Computed values

## KYCoBr6 (C2)
HSE06 results
sizes of the largest moments within atomic spheres (Co): 2.70 μB

## TmOs2 (P63/mmc)
r²SCAN results
reflectance (450 nm): 57 %
reflectance (550 nm): 62 %
reflectance (633 nm): 63 %
reflectance (650 nm): 62 %

## BaCu2O3 (Cmmm)
PBEsol+U results
electronic permittivity: 7.79
ionic permittivity: 6.97
refractive index: 2.79
birefringence: 1.602
reflectance below the gap: 0.223
electronic polarisability: 14.6 Å³ per formula unit

## Zr2Pd2InSb (I-42d), holes
r2SCAN with spin–orbit coupling results
remark: The undoped crystal's own electrons and holes change the coefficient by 10 μV/K or more up to 10¹⁹ per cm³ at 600 K and up to 10²⁰ at 900 K, and the second set's often at heavier doping and lower temperature too. Those values, of which some even have their sign reversed, hang on the gap, and on giving electrons and holes the same relaxation time. HSE06 gives these bands a gap of 0.63 eV
Seebeck coefficient at 900 K (doping 1e+18 per cm³): -145 μV/K
Seebeck coefficient at 900 K (doping 1e+19 per cm³): -14 μV/K
Seebeck coefficient at 900 K (doping 1e+20 per cm³): 329 μV/K
Seebeck coefficient at 900 K (doping 1e+21 per cm³): 178 μV/K

## Ba2GeSb4S10 (P42/mbc), Ge vacancy, in the growth that favours it most
r2SCAN+rVV10 with HSE06 band edges results
formation energy with Fermi level at valence band top (charge +2): 0.12 eV
formation energy with Fermi level at valence band top (charge 0): 1.34 eV
formation energy with Fermi level at valence band top (charge -2): 2.97 eV
formation energy with Fermi level at valence band top (charge -4): 4.68 eV

## Cs2GeOSeS (C2/m)
r2SCAN+rVV10 results
quadrupole coupling size (S): 26.5 MHz
highest NQR line (S): 13.3 MHz

## HfO2 (Pca21), +0.5% uniaxial strain along [100]
PET-OMAD-S (machine-learned potential) results
energy relative to the unstrained cell: 0.254 meV/atom
uniaxial stress, positive in tension: 1.534 GPa

## LiSc3O4 (I4/mmm)
r²SCAN results
density: 4.13 g/cm³
energy above competing phases: 32 meV/atom
cohesive energy: 6.33 eV/atom
states at Fermi level: 0.28 per eV per atom

## TaMn4Pt (F-43m)
r²SCAN results
volume: 14 Å³/atom

## La6SCl8 (R-3)
r2SCAN+rVV10 results
nearest neighbours (La–S): 2.79 Å
nearest neighbours (La–Cl): 2.90 Å

## Pt2AuGa2 (P4/mbm)
r²SCAN results
permittivity at 633 nm (ε1): -1.6
permittivity at 633 nm (ε2): 21

## Ca2Cu3Ga (P63/mmc)
r²SCAN results
permittivity at 633 nm (ε1): -2.7
permittivity at 633 nm (ε2): 17

## AuPO4 (C2/c), p-type transport
r2SCAN with spin–orbit coupling results
highest power factor over relaxation time (300 K): 25 ×10¹⁰ W/(m K² s)
highest power factor over relaxation time (600 K): 28 ×10¹⁰ W/(m K² s)
highest power factor over relaxation time (900 K): 27 ×10¹⁰ W/(m K² s)

## ordered ScPd2Ga0.5Al0.5 (P4/mmm)
r²SCAN results
interband ε2 (3 eV): 7.6
interband ε2 (5 eV): 9.3

## Ag3Ga3SiSe8 (P-4), p-type transport
HSE06 with spin–orbit coupling results
highest power factor over relaxation time (300 K): 12 ×10¹⁰ W/(m K² s)
highest power factor over relaxation time (600 K): 22 ×10¹⁰ W/(m K² s)
highest power factor over relaxation time (900 K): 25 ×10¹⁰ W/(m K² s)

## Ti3TaC4 (Cmmm)
r²SCAN results
plasma frequency: 5.29 eV
rms Fermi velocity: 7.09 ×10⁵ m/s
resistivity times mean free path: 12.6 ×10⁻¹⁶ Ω m²
lowest plasma frequency: 5.28 eV
highest plasma frequency: 5.30 eV
resistivity times mean free path along best axis: 12.6 ×10⁻¹⁶ Ω m²

## Ba3Al2N4 (Pnna)
r²SCAN results
density: 5.44 g/cm³
energy above competing phases: -48 meV/atom
cohesive energy: 4.73 eV/atom
experiment: density 5.457 g/cm³ (orthorhombic, single crystal, calculated from lattice parameters)

## delafossite CuAlO2 (R-3m)
r²SCAN results
electronic permittivity: 5.25
ionic permittivity: 3.80
refractive index: 2.29
birefringence: 0.358
reflectance below the gap: 0.154
electronic polarisability: 5.54 Å³ per formula unit
experiment: electronic permittivity 3.6 (single crystal, along c, refractive index from interference fringes)

## Ir(SH)Se (P3m1)
r2SCAN+rVV10 results
energy of formation: -0.3 eV/atom

## TiSnPt2Se8, sheet
HSE06 results
electron affinity: 4.6 eV

## BaMgF4 (Cmc21), p-type transport
HSE06 with spin–orbit coupling results
remark: The holes are so heavy that they may hop rather than move in bands, which the calculation assumes
Seebeck coefficient at 300 K (doping 1e+18 per cm³): 847 μV/K
Seebeck coefficient at 300 K (doping 1e+19 per cm³): 648 μV/K
Seebeck coefficient at 300 K (doping 1e+20 per cm³): 450 μV/K
Seebeck coefficient at 300 K (doping 1e+21 per cm³): 253 μV/K

## VNi2Rh5 (Fmm2)
r²SCAN results
volume: 13 Å³/atom

## L12 Ni3Ge (Pm-3m), at 600 K
r²SCAN results
frequency below which heat is carried (50%): 129 cm-1
frequency below which heat is carried (90%): 218 cm-1

## cubic CsClO4
r²SCAN results
powder d: 0.28 pm/V
largest d with pump and harmonic polarised alike: 0.38 pm/V
refractive index: 1.452
Miller ratio: 0.206 pm/V
experiment: CsClO4 (Pnma): refractive index 1.48 (at 589 nm)

## Y2RuRhZn (Imm2)
r²SCAN results
reflectance (450 nm): 51 %
reflectance (550 nm): 47 %
reflectance (633 nm): 52 %
reflectance (650 nm): 52 %

## ZrH2(101) on CdF2(111)
r2SCAN+rVV10 results
shortest distance across: 2.11 Å
interface dipole: -0.524 eV

## NiPt (Pmma)
r²SCAN results
energy of formation: -0.1 eV/atom
experiment: NiPt (P4/mmm): formation enthalpy -19 kJ/mol (298 K, calorimetry)

## Mo3Bi (P4/nmm)
r2SCAN+rVV10 results
net moment: 0.0 μB/atom

## BaZnO2 (P3121), interstitial Ba, in the growth that favours it most
r2SCAN with HSE06 band edges results
remark: further charges may be stable
formation energy with Fermi level at valence band top (charge 0): 6.32 eV

## SrCuZnF6 (C2)
r²SCAN results
electron density of states mass: 10 m_e
effective density of conduction states at 300 K: 8.4e+20 per cm³
distance to the next conduction band of its spin: 0.00 eV
distance to the conduction bottom of the other spin: 2.66 eV
hole density of states mass: 22 m_e
effective density of valence states at 300 K: 2.6e+21 per cm³

## half-Heusler TiPtGe (F-43m), uniaxial [110] strain of -0.75%
PBEsol results
lowest optical phonon at the zone centre (negative if imaginary): 198.7 cm⁻¹
mean electronic relative permittivity: 19.14
long-wavelength refractive index (mean over directions): 4.375

## HfTi2SiO8 (Cmm2)
PBEsol results
computed smallest direct gap: 1.702 eV